Calculated properties

We ran r2SCAN+rVV10 on HoPO4 in I41/amd, tetragonal and found that its volume per atom is 11.7 A^3/atom. Experiment gives it a volume of 11.86 Å³/atom (diffraction).
When Ti3RuZn2 in I4/mmm, tetragonal (67% unlike-species pairs, I4/mmm ordering) is calculated with PBEsol, the volume per atom is 14.6 A^3/atom.
When Y2RuAl in Fm-3m, cubic is calculated with r2SCAN, the volume per atom is 21.5 A^3/atom.
We ran r2SCAN+rVV10 on NaPbIn2I6 in R3, rhombohedral and found that its volume per atom is 40.5 A^3/atom.
We ran r2SCAN on TlV2S4 in Imm2, orthorhombic and found that its volume per atom is 21.0 A^3/atom.
When ordered In0.5Ga0.5N in Pmc21, orthorhombic is calculated with r2SCAN, the volume per atom is 13.3 A^3/atom.
When BaPdSn3 in Fmm2 is calculated with rev-vdW-DF2, the volume per atom is 28.5 A^3/atom.
We ran r2SCAN on CaSiO2 in P21 and found that its volume per atom is 14.7 A^3/atom.
We ran r2SCAN on LiLaPu2N4 in Cmcm, orthorhombic and found that its volume per atom is 14.2 A^3/atom.
We ran r2SCAN+D3(BJ) on crystalline borazine (BNH2) and found that its volume per atom is 9.1 A^3/atom. As measured, it has a volume of 10.14 Å³/atom (diffraction).
We ran rVV10 on SrGa2H6 in R3m and found that its volume per atom is 14.8 A^3/atom.
We ran r2SCAN on In5Te in Cm and found that its volume per atom is 29.2 A^3/atom.